First-principles data

PET-OMAD-S (machine-learned potential) run on CaPbTi2O6 (Amm2) finished: wavenumber of the lowest-lying optical phonon at the Brillouin zone centre (negative if imaginary) = 68.44 cm⁻¹, mean coefficient of linear thermal expansion at room temperature = 3.343 ppm/°C, thermodynamic Grüneisen parameter γ_th at room temperature = 0.189, isobaric heat capacity at room temperature = 199.3 J/(mol K), S at 298.15 K = 220.9 J/(mol K)
PET-OMAD-S (machine-learned potential) run on 2H-ZnSe, under 3 GPa pressure finished: wavenumber of the lowest-lying optical phonon at the Brillouin zone centre (negative if imaginary) = 46.45 cm⁻¹, mean coefficient of linear thermal expansion at room temperature = 5.332 ppm/°C, linear thermal expansivity normal to the c-axis at room temperature = 6.063 ppm/°C, linear expansion coefficient α_∥c at room temperature = 3.870 ppm/°C, thermodynamic Grüneisen parameter γ_th at room temperature = 0.658, isobaric heat capacity at room temperature = 47.14 J/(mol K) [measured: ZnSe (F-43m) at ambient pressure: linear thermal expansion coefficient 7.8 10⁻⁶/K (300 K, handbook value), linear thermal expansion coefficient 7.1 10⁻⁶/K (300 K), heat capacity 49 J/(mol K) (polycrystal, CVD); ZnSe (zinc blende, F-43m) at ambient pressure: linear thermal expansion coefficient 7.4 10⁻⁶/K; ZnSe (zincblende, F-43m) at ambient pressure: Grüneisen parameter 0 (low-temperature limit, from thermal expansion)]
PET-OMAD-S (machine-learned potential) run on GaAl₂As₃ (C222₁, #20) finished: wavenumber of the lowest-lying optical phonon at the Brillouin zone centre (negative if imaginary) = 69.87 cm⁻¹, mean coefficient of linear thermal expansion at room temperature = 4.465 ppm/°C, thermodynamic Grüneisen parameter γ_th at room temperature = 0.539, isobaric heat capacity at room temperature = 135.60 J/(mol K), S at 298.15 K = 179.94 J/(mol K)
PET-OMAD-S (machine-learned potential) run on Sr₂Ir (Fm3̄m, #225) finished: wavenumber of the lowest-lying optical phonon at the Brillouin zone centre (negative if imaginary) = 104.7 cm⁻¹, mean coefficient of linear thermal expansion at room temperature = 16.02 ppm/°C, thermodynamic Grüneisen parameter γ_th at room temperature = 1.544, isobaric heat capacity at room temperature = 75.09 J/(mol K), S at 298.15 K = 141.96 J/(mol K)
PBEsol run on MoAl (Cmmm, #65) finished: wavenumber of the lowest-lying optical phonon at the Brillouin zone centre (negative if imaginary) = 83.45 cm⁻¹, mean coefficient of linear thermal expansion at room temperature = 8.096 ppm/°C, thermodynamic Grüneisen parameter γ_th at room temperature = 1.829, isobaric heat capacity at room temperature = 45.96 J/(mol K), S at 298.15 K = 52.32 J/(mol K)
r²SCAN run on TlPO4 (Cmcm) finished: wavenumber of the lowest-lying optical phonon at the Brillouin zone centre (negative if imaginary) = 41.75 cm⁻¹, mean coefficient of linear thermal expansion at room temperature = 5.327 ppm/°C, thermodynamic Grüneisen parameter γ_th at room temperature = 0.517, isobaric heat capacity at room temperature = 103.08 J/(mol K), S at 298.15 K = 119.94 J/(mol K)
PET-OMAD-S (machine-learned potential) run on t-HfO₂, under 7.5 GPa pressure finished: wavenumber of the lowest-lying optical phonon at the Brillouin zone centre (negative if imaginary) = 113.0 cm⁻¹, mean coefficient of linear thermal expansion at room temperature = 9.677 ppm/°C, linear thermal expansivity normal to the c-axis at room temperature = 8.298 ppm/°C, linear expansion coefficient α_∥c at room temperature = 12.43 ppm/°C, thermodynamic Grüneisen parameter γ_th at room temperature = 2.285, isobaric heat capacity at room temperature = 57.27 J/(mol K) [measured: HfO2 (monoclinic, P21/c) at ambient pressure: linear thermal expansion coefficient 5.85 10⁻⁶/K (298 to 1273 K); HfO2 (phase not stated) at ambient pressure: linear thermal expansion coefficient 6.45 10⁻⁶/K (293 to 1973 K), linear thermal expansion coefficient 6.5 10⁻⁶/K, heat capacity 60.3 J/(mol K) (298 K)]
PET-OMAD-S (machine-learned potential) run on Ta₃Ru (P4/mmm, #123) finished: wavenumber of the lowest-lying optical phonon at the Brillouin zone centre (negative if imaginary) = 105.9 cm⁻¹, mean coefficient of linear thermal expansion at room temperature = 6.526 ppm/°C, thermodynamic Grüneisen parameter γ_th at room temperature = 1.753, isobaric heat capacity at room temperature = 96.80 J/(mol K), S at 298.15 K = 144.16 J/(mol K)
PBEsol run on ScZrRu₂ (Fm3̄m, #225) finished: wavenumber of the lowest-lying optical phonon at the Brillouin zone centre (negative if imaginary) = 181.4 cm⁻¹, mean coefficient of linear thermal expansion at room temperature = 7.273 ppm/°C, thermodynamic Grüneisen parameter γ_th at room temperature = 1.665, isobaric heat capacity at room temperature = 95.40 J/(mol K), S at 298.15 K = 121.32 J/(mol K)
r²SCAN run on WB₂ (R3̄m, #166) finished: wavenumber of the lowest-lying optical phonon at the Brillouin zone centre (negative if imaginary) = 411.6 cm⁻¹, mean coefficient of linear thermal expansion at room temperature = 4.109 ppm/°C, linear thermal expansivity normal to the c-axis at room temperature = 4.291 ppm/°C, linear expansion coefficient α_∥c at room temperature = 3.743 ppm/°C, thermodynamic Grüneisen parameter γ_th at room temperature = 1.411, isobaric heat capacity at room temperature = 48.15 J/(mol K) [measured: WB2 (P63/mmc): linear thermal expansion coefficient 4.2 10⁻⁶/K (along c, 300 K, high-temperature X-ray powder diffraction), linear thermal expansion coefficient 3.6 10⁻⁶/K (in the basal plane, 300 K, high-temperature X-ray powder diffraction)]
PET-OMAD-S (machine-learned potential) run on Sr₄GeSn (R3̄m, #166) finished: wavenumber of the lowest-lying optical phonon at the Brillouin zone centre (negative if imaginary) = 58.11 cm⁻¹, mean coefficient of linear thermal expansion at room temperature = 9.196 ppm/°C, thermodynamic Grüneisen parameter γ_th at room temperature = 0.666, isobaric heat capacity at room temperature = 147.84 J/(mol K), S at 298.15 K = 280.56 J/(mol K)
PET-OMAD-S (machine-learned potential) run on TaSi₂C₃ (P3m1, #156) finished: wavenumber of the lowest-lying optical phonon at the Brillouin zone centre (negative if imaginary) = 94.21 cm⁻¹, mean coefficient of linear thermal expansion at room temperature = 2.284 ppm/°C, thermodynamic Grüneisen parameter γ_th at room temperature = 0.612, isobaric heat capacity at room temperature = 95.88 J/(mol K), S at 298.15 K = 82.74 J/(mol K)
PET-OMAD-S (machine-learned potential) run on BaCa₃Pd (Pm3̄m, #221) finished: wavenumber of the lowest-lying optical phonon at the Brillouin zone centre (negative if imaginary) = 44.07 cm⁻¹, mean coefficient of linear thermal expansion at room temperature = 15.15 ppm/°C, thermodynamic Grüneisen parameter γ_th at room temperature = 1.066, isobaric heat capacity at room temperature = 123.15 J/(mol K), S at 298.15 K = 226.95 J/(mol K)
PET-OMAD-S (machine-learned potential) run on Cd₂BeSeTe₂ (Imm2, #44) finished: wavenumber of the lowest-lying optical phonon at the Brillouin zone centre (negative if imaginary) = 36.10 cm⁻¹, mean coefficient of linear thermal expansion at room temperature = 6.931 ppm/°C, thermodynamic Grüneisen parameter γ_th at room temperature = 0.734, isobaric heat capacity at room temperature = 140.76 J/(mol K), S at 298.15 K = 238.50 J/(mol K)
r²SCAN run on NbPt₂ (I4/mmm, #139) finished: wavenumber of the lowest-lying optical phonon at the Brillouin zone centre (negative if imaginary) = 108.2 cm⁻¹, mean coefficient of linear thermal expansion at room temperature = 9.386 ppm/°C, linear thermal expansivity normal to the c-axis at room temperature = 10.24 ppm/°C, linear expansion coefficient α_∥c at room temperature = 7.681 ppm/°C, thermodynamic Grüneisen parameter γ_th at room temperature = 2.882, isobaric heat capacity at room temperature = 74.94 J/(mol K)
PET-OMAD-S (machine-learned potential) run on Y2PtCu (Fm-3m) finished: wavenumber of the lowest-lying optical phonon at the Brillouin zone centre (negative if imaginary) = 72.29 cm⁻¹, mean coefficient of linear thermal expansion at room temperature = 12.16 ppm/°C, thermodynamic Grüneisen parameter γ_th at room temperature = 1.807, isobaric heat capacity at room temperature = 99.04 J/(mol K), S at 298.15 K = 172.72 J/(mol K)